With r2SCAN, we obtain for ReNdBaN4 [P21/m] (remark: 4f levels left out) a calculated band-gap energy of 2.46 eV.
With HSE06, we obtain for Sb4S3 [R-3m] a calculated band-gap energy of 0.00 eV.
Calculations on Hf2MnTl2S6 [C2/m] with HSE06 yield a calculated band-gap energy of 2.06 eV.
With LDA, we obtain for SnZnSb2 [I-42d] (remark: doubtful: so small a gap may close between the k-points) a calculated band-gap energy of 0.02 eV. As measured, SnZnSb2 (I-42d) has a band gap of 0.4 eV.
Calculations on beta-ErH2 with HSE06 yield a calculated band-gap energy of 0.00 eV.
Calculations on W2Se3Te [P3m1] (+3% biaxial strain in the (0001) plane) with evGW0@r2SCAN yield a calculated band-gap energy of 0.79 eV.
With r2SCAN+U, we obtain for V3NbMn2O12 [P1] a calculated band-gap energy of 1.50 eV.
Calculations on GaFeMnO4 [Imma] with HSE06 yield a calculated band-gap energy of 2.24 eV.
With TM, we obtain for ZnSe [P3m1] a calculated band-gap energy of 1.55 eV. Experiment gives ZnSe (cubic, F-43m) a band gap of 2.6 eV.
Calculations on CaBi2ZrO6 [R3] with HSE06 yield a calculated band-gap energy of 4.30 eV.
Calculations on Li2Mg4Si2Te [P-3m1] with HSE06+D3 yield a calculated band-gap energy of 0.84 eV.
Calculations on Hf2TiN [Immm] with r2SCAN yield a calculated band-gap energy of 0.00 eV.